First-principles data

r²SCAN gives Y2ZrPd3Al3 (space group Amm2, No. 38) a colour CIELAB (L*) of 79, a colour CIELAB (a*) of -2, a colour CIELAB (b*) of 3 and a colour CIELAB (C*) of 4.

r²SCAN gives rock-salt GaN a mean Bader charge (Ga) of 1.76 e and a mean Bader charge (N) of -1.76 e.

r²SCAN predicts that V2WMo3 (space group Cmmm) has a shear modulus of 106 GPa, a Young's modulus of 279 GPa, a Poisson ratio of 0.32, a density of 10.7 g/cm³, a hydrostatic bulk modulus of 257 GPa and a universal anisotropy index of 0.41.

r2SCAN+rVV10 with HSE06 band edges predicts that Pnma CaTiO3(010) on I41/amd TiO2(101), fit 3 has a valence offset (film less substrate) of 1.39 eV and a conduction offset (film less substrate) of 1.72 eV.

r²SCAN predicts that the La7Pt3(0001) surface (space group P6_3mc, No. 186) (outermost layer 3 Pt, subsurface 3 La) has a work function of 3.23 eV.

r²SCAN gives Th3HgC (space group Pm-3m) a field gradient Vzz (Th) of -75.9 ×10²¹ V/m², a field gradient's asymmetry (Th) of 0.00, a quadrupole coupling size (Th) of 5707 MHz, a highest NQR line (Th) of 1712 MHz, a field gradient Vzz (Hg) of 0.00 ×10²¹ V/m² and a field gradient Vzz (C) of 0.00 ×10²¹ V/m².

PBEsol gives Al5Si (space group Cmmm, No. 65) a bulk modulus of 84 GPa.

r²SCAN gives the point defect I_Te in a sheet of Ga2S2Te (sublattice concentration 1/12) a work function of 5.46 eV.

PBEsol predicts that EuAuBi (space group P6_3/mmc, No. 194) (remark: doubtful: the average over energy may be far from the value at the Fermi level itself, and can even change the other way) has a density of states within about 0.2 eV of the Fermi level of 1.496 states/eV per atom and a spin polarisation near the Fermi level of 92.55 %.

r²SCAN gives YPd2Ga2 (space group I4/mmm, No. 139) a colour CIELAB (L*) of 82, a colour CIELAB (a*) of -2, a colour CIELAB (b*) of 24 and a colour CIELAB (C*) of 24.

HSE06 gives delafossite CuFeO2 (space group R-3m, No. 166) a largest atomic moment of 4.06 μB and a magnetisation of 1.27 T. When CuFeO2 (R-3m) is measured, the ordered moment is 4.4 μB (delafosite, for Fe) and the saturation moment per atom is 1.25 μB (delafossite, rhombohedral, powder, in a saturating field, 8 K, pulsed-field magnetization).

r²SCAN gives K3GdF6 (space group P2_1/c, No. 14) a site moments (Gd) of 6.83 μB.

r2SCAN with HSE06 band edges predicts that Y on Ta's site in M-YTaO4 (space group C2/c) (remark: further charges may be stable) has a unpaired electrons (charge 0) of 0.00, a unpaired electrons (charge -1) of 1 and a unpaired electrons (charge -2) of 0.00.

PET-OMat-S (machine-learned potential) gives In8PAs7 (space group R3m) a formation energy of -0.23 eV/atom.

r2SCAN+rVV10 gives CuAsF5 (space group C2/c) a nearest neighbours (As–F) of 1.75 Å and a nearest neighbours (Cu–F) of 1.87 Å.

PET-OMat-S (machine-learned potential) predicts that TiTaNiAl5 (space group P2, No. 3) has a volume of 15.3 Å³/atom.

HISS+SOC gives SrNiSn3 (space group I4mm, No. 107) a volume of 24.1 Å³/atom. Experimentally, it has a volume of 24.44 Å³/atom (diffraction).

HSE06 predicts that MgCd2HgSe4 (space group I-42m, No. 121) ((001) plane strained biaxially by +2.4%, remaining dimensions unchanged) has a calculated band gap of 1.38 eV.

r²SCAN gives Ca5CdPb3 (space group P63/mcm) a mean interband ε2 from 800 to 2500 nm of 19.

MS1 gives a 2D sheet of InSiS3 (space group P-31m, No. 162) (1L) a calculated smallest direct gap of 2.597 eV.

HSE06 predicts that LaGd3O4Br4 (space group Amm2, No. 38) has a calculated least direct gap of 5.55 eV.

r²SCAN predicts that Ca3Rh2P3 (space group Cmcm, No. 63) has a plasma frequency of 2.15 eV, a rms Fermi velocity of 3.05 ×10⁵ m/s, a resistivity times mean free path of 35.6 ×10⁻¹⁶ Ω m², a lowest plasma frequency of 1.25 eV, a highest plasma frequency of 2.88 eV and a resistivity times mean free path along best axis of 22.4 ×10⁻¹⁶ Ω m².

r2SCAN+U shifted to the HSE06 gap gives CsGdCoO3 (space group Cmcm, No. 63) a calculated onset above band gap of 0.00 eV, an onset of direct absorption at 10 per μm of 5.04 eV, a direct absorption at 589 nm of 0.00 per μm and an efficiency of an ideal solar cell 0.5 μm thick by direct absorption of 8.4 %.

r2SCAN+rVV10 predicts that Nb2Se9 (space group P-1, No. 2) (temp. 300 K) has a median free path (heat carriers) of 24 nm, a median speed (heat carriers) of 1.6 km/s and a median lifetime (heat carriers) of 15 ps.

r²SCAN gives wurtzite BAs (space group P6_3mc, No. 186) a density of 5.21 g/cm³ and a cohesive energy of 4.62 eV/atom. Experimentally, BAs (F-43m) has a density of 5.22 g/cm³.

r²SCAN gives Pd2HfS4 (space group I41/a) a density of 6.90 g/cm³, an energy above competing phases of 54 meV/atom and a cohesive energy of 4.75 eV/atom.

WC predicts that Mg2LaYPd2Si4 (space group C222, No. 21) (remark: doubtful: it includes the strain energy of another functional's geometry) has an energy of mixing from MgLaPdSi2 and MgYPdSi2 in the I-4m2 structure of 8.418 meV/atom.

HSE06 gives Mg2RuO4 (space group P4_122, No. 91) a net magnetic moment of 0.00 μB/atom.

r²SCAN gives berlinite (AlPO4) a refractive indices for light polarised (across c) of 1.521 and a refractive indices for light polarised (along c) of 1.529. Experimentally, it has a refractive index of 1.5161 (berlinite, single crystal, at 1000 nm, in the basal plane) and a refractive index of 1.529 (berlinite, at 589 nm, along c).

WC gives a neutral Cu interstitial in CaMgF4 (space group C2/c) (24-atom cell) a net spin moment of the cell of 0.959 μB and a largest spin moment on one atom of 0.347 μB.

r2SCAN+rVV10 gives P6_3/mmc Ho(10-10) deposited on C2/m Al2O3(100) a shortest distance across of 2.26 Å and an interface dipole of 0.38 eV.

r²SCAN gives LaPdSn2 (space group Cmcm, No. 63) a highest mode slope of 4.2 cm-1/GPa, a highest mode Gruneisen parameter of 1.61, a least Gruneisen parameter of modes from 50 cm-1 of 1.1 and a bulk modulus of 78 GPa.